- VCo$_{3}$ (space group P6$_{3}$/mmc, No. 194): r2SCAN+D3 volume 10.7 Å³ per atom [measured: VCo3 (P6/mmm): volume = 11.21 Å³/atom (diffraction)]
- indium monobismuthide (space group P4/nmm, No. 129), +1.6% biaxial strain in the (001) plane: r2SCAN (remark: doubtful: it relaxed to a cell whose proportions differ from the given one's by over 8%) volume 31.7 Å³ per atom [measured: unstrained InBi (P4/nmm): volume = 29.88 Å³/atom (diffraction)]
- ordered Sn$_{0.0625}$Ge$_{0.75}$Si$_{0.1875}$ (space group P3m1, No. 156), -1.5% biaxial strain in the (0001) plane: PET-MAD-S 1.6 (machine-learned potential) volume 22.5 Å³ per atom
- BaAuBi$_{3}$ (space group Pmn2$_{1}$, No. 31): r2SCAN+rVV10 volume 32.3 Å³ per atom
- NaSrGaTeO$_{6}$ (space group I-4, No. 82): r2SCAN volume 11.5 Å³ per atom
- BeMn$_{3}$Te$_{4}$ (space group Cm, No. 8): PBEsol volume 26.9 Å³ per atom
- Li$_{2}$PbHgBr$_{6}$ (space group R3, No. 146): r2SCAN+rVV10 volume 27.4 Å³ per atom
- Zr$_{3}$Ge (space group I-4, No. 82): r2SCAN volume 21.2 Å³ per atom
- Rb2SiP4O13 (space group P-1): r2SCAN volume 14.0 Å³ per atom [measured: volume = 13.85 Å³/atom (diffraction)]
- Na$_{2}$UTi$_{2}$Te$_{6}$ (space group C2/m, No. 12): r2SCAN+rVV10 volume 30.1 Å³ per atom
- Ta$_{2}$MnCo (space group Fm-3m, No. 225): r2SCAN volume 14.3 Å³ per atom
- YBO3 (space group Pnma): HSE06 volume 10.7 Å³ per atom [measured: YBO3 (Cmcm): volume = 10.89 Å³/atom (diffraction)]